Within r2SCAN+U, Ca2 La1 O7 Ti2 (space group No. 139) is found to have an intraband plasma frequency of 1.60 eV, an RMS Fermi velocity of 3.85 ×10⁵ m/s, an interconnect figure of merit ρλ of 73.8 ×10⁻¹⁶ Ω m², a smallest principal plasma frequency of 0.01 eV, a largest principal value of ωp of 1.97 eV and a ρλ product along the best axis of 49.2 ×10⁻¹⁶ Ω m². Within r2SCAN, Ni1 Zr2 (space group No. 12) is found to have a cell volume per atom of 19 Å³/atom. Measurements on Ni1 Zr2 (I4/mcm) find a volume of 18.47 Å³/atom (diffraction). Mn1 Pt1 Zn4 (space group No. 65) was studied in r2SCAN, where its mean net atomic charge of Mn from Bader analysis equals 0.79 e, its mean net atomic charge of Pt from Bader analysis equals -1.24 e and its mean net atomic charge of Zn from Bader analysis equals 0.11 e. Sr4Ru6O18F (space group I23) was studied in r2SCAN, where its electronic density of states at the Fermi level N(EF) equals 0.26 per eV per atom. Within r2SCAN, the 189Os Mössbauer spectrum of NaAgOsCl6 (space group P-31c) is found to have an Os isomer shift relative to a ¹⁸⁹Ir source of 1.15 mm/s. K2ZnF4 (space group I4/mmm) was studied in r2SCAN, where its specific heat cv at 298 K equals 0.723 J g⁻¹ K⁻¹. Within r2SCAN, K4 O1 Rb2 (space group No. 187) is found to have an ωp,mid/ωp,max (principal values) of 1, a solar absorptance αs (flat surface) of 32 %, a luminous transmittance in daylight (10 nm film) of 92 %, a plasmonic figure of merit −ε′/ε″ at 633 nm of 1.93, a power reflection coefficient at 633 nm of 63 % and a polarised reflectance contrast ΔR at 633 nm of 4 points. Ba6 Br3 S2 Sb1 (space group No. 12) was studied in HSE06, where its calculated band gap including spin-orbit coupling equals 0.00 eV. Within r2SCAN, Hf2 N1 Ti1 (space group No. 71) is found to have a ρ(300 K) of 28 micro-ohm cm. Within r2SCAN, Ga2 Ge1 Mg1 N4 (space group No. 25) is found to have an E_onset (α = 10 μm⁻¹) of 3.812 eV, a power reflection coefficient at 589 nm of 17.29 %, a n(589 nm) of 2.422, a k (589 nm) of 0.056, a n(193 nm) of 2.759 and a k (193 nm) of 1.116. P substituting for N (6-fold site) in YZn3N3 (space group P63/mmc) (1 in 18) was studied in DD-RSH-CAM, where its calculated largest Eg near the Fermi energy equals 1.966 eV and its calculated E_LUMO − E_HOMO equals 1.966 eV. Cr2 F8 Pd1 (space group No. 2) was studied in r2SCAN+U, where its cell volume per atom equals 13 Å³/atom. Within r2SCAN with HSE06 band edges, a F_O center in Be1 K1 O4 P1 (space group No. 33) (site 4a at 0.01 0.59 0.01, in the growth that favours it most) is found to have a midgap formation energy of 1.12 eV. Within r2SCAN, Mg1 N1 Sc3 (space group No. 6) is found to have a bulk modulus of 75 GPa. Within HSE06, Ba1 Se3 Si1 (space group No. 12) is found to have a conduction-band effective mass of 0.71 m_0. Gallium dissolved at low concentration in gamma′-Cu3Al was studied in r2SCAN (remark: it replaces Al), where its solution energy referenced to the solute chemical potential at saturation equals 0.01 eV and its volume change equals 0.4 Å³ per solute atom. S1 Zn1 (space group No. 156) (+0.8% biaxial strain in the (0001) plane) was studied in r2SCAN (remark: without LO-TO splitting), where its highest phonon wavenumber at q = 0 (without LO–TO splitting) equals 339 1/cm. In experiments on unstrained S1 Zn1 (F-43m), the highest zone-centre phonon is 278 cm⁻¹ (at 16 K, by Raman scattering). Bi1 Ga1 O3 (space group No. 99) was studied in r2SCAN, where its percent change in lattice parameter a per 1% change in volume equals 0.18 and its per cent change in c-axis length for a unit-cell volume change of 1 per cent equals 0.65. Cd1 Ru2 V1 (space group No. 225) (at 10 GPa) was studied in HISS+SOC, where its mean density of states in a window of roughly ±0.2 eV centred on EF equals 0.645 states/eV per atom and its mean magnitude of the group velocity on the Fermi surface equals 3.988 10⁵ m/s. Within r2SCAN, Al1 C1 Cr1 V1 (space group No. 186) is found to have a number of electrons in occupied 3d states per V atom of 3.9, a centre of gravity of the occupied V 3d states with respect to the Fermi energy of -2.55 eV, a number of electrons in occupied 3d states per Cr atom of 5.1, a centre of gravity of the occupied Cr 3d states with respect to the Fermi energy of -2.62 eV, a number of electrons in occupied 3p states per Al atom of 2.3 and a centre of gravity of the occupied Al 3p states with respect to the Fermi energy of -3.53 eV. L12 Ti3Al was studied in r2SCAN, where its shear modulus G equals 67.5 GPa, its elastic modulus (E) equals 168 GPa, its Poisson's ratio equals 0.24, its D_calc equals 4.27 g cm⁻³, its B equals 109 GPa and its universal anisotropy index A^U equals 1.1. As measured, Ti3Al (P63/mmc) has a shear modulus of 59 GPa, a Young's modulus of 145 GPa (polycrystal, 298 K, stoichiometric binary), a Poisson's ratio of 0.31 (polycrystal, 298 K), a density of 4.2 g/cm³ and a bulk modulus of 113 GPa. Within r2SCAN, the Ga_Al-O_i associate in alpha-Al2O3 is found to have a metastable acceptor level (0/−) above Ev of 3.56 eV, a metastable double acceptor level (−/2−) above Ev of 3.11 eV and a metastable triple acceptor level (2−/3−) above Ev of 7.28 eV. Within r2SCAN+rVV10, Mo2 S2 Se1 Te1 (space group No. 156) is found to have a lattice vibrational free energy at 50 K of 43 meV/atom, a lattice vibrational free energy at 100 K of 41 meV/atom, a lattice vibrational free energy at 200 K of 27 meV/atom, a lattice vibrational free energy at 298 K of 4 meV/atom, a lattice vibrational free energy at 600 K of -107 meV/atom and a lattice vibrational free energy at 1000 K of -313 meV/atom. YInTeO6 (space group P-31c) was studied in r2SCAN, where its largest phonon frequency in the Brillouin zone equals 726 1/cm, its maximum ωLO(Γ) equals 726 1/cm, its mean phonon frequency equals 369 1/cm, its ΘD from the first moment of the phonon DOS equals 709 K, its largest phonon band gap equals 34 1/cm and its zero-point vibrational energy (ZPVE) equals 68.7 meV/atom.